Ba3Cr2ZrO9 (C2) by r2SCAN+U -> bulk over shear modulus 1.46, longitudinal sound speed 6.71 km/s, transverse sound speed 4.01 km/s, mean sound speed 4.44 km/s, Debye temperature 563 K, minimum lattice thermal conductivity 1.5 W/(m K)
V12MnGe3 (Pmmm) by r2SCAN -> log moment slope with log volume 5.80, hydrostatic bulk modulus 180 GPa
Rb2Sc2As2O (I4/mmm) by r2SCAN+rVV10 -> mean Bader basin volume (Rb) 28.4 Å³, mean Bader basin volume (Sc) 10.6 Å³, mean Bader basin volume (As) 37.9 Å³, mean Bader basin volume (O) 14.6 Å³
Sr6Si2NF (Fm-3m) by HSE06 + SOC -> undoped conductivity over relaxation time (300 K) 0.0011 ×10¹⁸ per Ω m s, undoped conductivity over relaxation time (600 K) 0.12 ×10¹⁸ per Ω m s, undoped conductivity over relaxation time (900 K) 0.78 ×10¹⁸ per Ω m s
trigonal BaMg2Bi2(10-11) on top of cubic HfO2(110), coincidence cell 2 by r2SCAN+rVV10 -> work of separation 0.999 J/m², shortest distance across 1.97 Å, interface dipole 0.941 eV
Sc3SnO (Pm-3m), C on the O site, on 1 of 8 sublattice sites by AM05 -> density of states within about 0.4 eV of the Fermi level 0.908 states/eV per atom
Pd4GeAs (Pnma) by r2SCAN -> formation energy -0.46 eV per atom
Ni3InSn2 (P6/mmm) by SG4 -> volume 16.8 Å³ per atom
W3Mo (I4/mmm) by r2SCAN -> phonon energy below which half of the resistivity at 77 K lies 20 meV
Na2USe4 (Cmmm) by r2SCAN+rVV10 -> distance to the next valence band 0.52 eV
Ni7Al (Fm-3m) by r2SCAN -> bulk modulus 195 GPa
Ru on top of a-HfSiO4 by r2SCAN (remark: a learned potential made the glass; this method failed a lab check: effective work function on HfO₂) -> effective work function 4.633 eV
Mn3Fe (I4/mmm) by r2SCAN -> mean Bader basin volume (Mn) 13.1 Å³, mean Bader basin volume (Fe) 14.1 Å³
Fr2In2As2O (C2/m) by HSE06 -> calculated least direct gap 1.47 eV, calculated band gap with spin-orbit coupling 1.35 eV, calculated least direct gap with spin-orbit coupling 1.35 eV
Hg2Cr2TaSe6 (C2/m) by r2SCAN+rVV10 -> site moments (Hg) -0.05 μB, site moments (Cr) 2.81 μB, site moments (Ta) 0.05 μB
Ti2Fe3Al (P4/mmm), uniaxial strain ε = +1% along [001] by r2SCAN -> lattice constant a 2.908 Å, lattice constant c 8.760 Å, density 6.506 g/cm³, mean distance to the nearest neighbour 2.510 Å, shortest distance from Al to its first shell of neighbours 2.519 Å, longest distance from Al to its first shell of neighbours 2.908 Å
amorphous iron-zirconium-cobalt alloy (71 at.% Fe, 15 at.% Zr and 14 at.% Co) by r2SCAN (remark: a learned potential made the glass) -> density 7.616 g/cm³, formation energy 0.042 eV/atom
SrNi2Cu (R3m) by r2SCAN -> magnetisation 0.094 T, spin polarisation at Fermi level -17 %
SrCa3Rh2Ag2N2 (Fmmm) by WC (remark: doubtful: it includes the strain energy of another functional's geometry) -> formation energy -0.57 eV per atom
HgSnBi2 (Pmmn) by r2SCAN+rVV10 -> volume 29.1 Å³ per atom
CsRb2PdCl5 (P4/mbm) by r2SCAN+rVV10 shifted to the HSE06 gap -> refractive index at long wavelengths 1.72, electronic permittivity 2.97, refractive index at 589 nm 1.76, birefringence at long wavelengths 0.071, birefringence at 589 nm 0.083, Abbe number 25
In0.1875Al0.375Ga0.4375P/GaAs interface (substrate: GaAs(001)) by HSE06 + SOC -> electron barrier from the first layer into the second -0.086 eV, hole barrier from the first layer into the second -0.581 eV, calculated first layer's gap 1.971 eV, calculated second layer's gap 1.304 eV
Na2HgGeS4 (I-4) by r2SCAN+rVV10 -> hole mass (in the ab plane) 1.9 m_e, hole mass (along c) 2.3 m_e
trizirconium tetranitride (Fd-3m) by r2SCAN shifted to the HSE06 gap -> refractive index at long wavelengths 2.84, electronic permittivity 8.05, refractive index at 589 nm 3.28, onset of direct absorption at 1 per μm 2.12 eV, calculated onset above band gap 0.53 eV, onset of direct absorption at 10 per μm 2.34 eV [lab value: Zr3N4 (phase not stated): refractive index 3.2]
LaMn3V4O12 (Im-3) by r2SCAN+U fit to orders -> magnon bandwidth by the fit to orders 213 meV, Curie-Weiss temperature by the fit to orders 373 K, mean-field Curie temperature by the fit to orders 472 K, spin-wave stiffness by the fit to orders 116 meV Å²
SrSc2O4 (Ama2) by MS1 -> calculated band gap 3.93 eV
trinickel tellurate (Pnnm) by r2SCAN+U -> largest atomic moment 1.71 μB, magnetisation 0.00 T, lead of parallel spins over the best other order -28.3 meV per magnetic atom [lab value: Ni3TeO6 (R3): ordered moment 2.03 μB (for Ni, neutron powder diffraction)]
strontium pentafluoroaluminate (P212121) by r2SCAN -> mean Bader charge (Sr) 1.76 e, mean Bader charge (Al) 2.64 e, mean Bader charge (F) -0.88 e
Ti5Ge2Sb2 (Cmce) by r2SCAN -> permittivity at 633 nm (ε1) 3.6, permittivity at 633 nm (ε2) 13
LiMg2Fe3Te6 (P-31m), double counting: fixed, bands: pbesol, kelvin: 600 by PBEsol+DMFT at 600 K with a fixed double counting -> magnetic ions' share of the states at the poorer edge of the gap by DMFT, taken as 0 if there is no gap or a wide band sets it 0.00 %, mean lasting moment of the Fe atoms by DMFT 2.97 μB
Mg3TeSe2 (Cc), F on the Te site by r2SCAN+rVV10 with HSE06 band edges -> emission width at 300 K (hole capture at charge 0) 0.61 eV
TiAuAg (I4mm) by TM -> net magnetic moment 0.17 μB per atom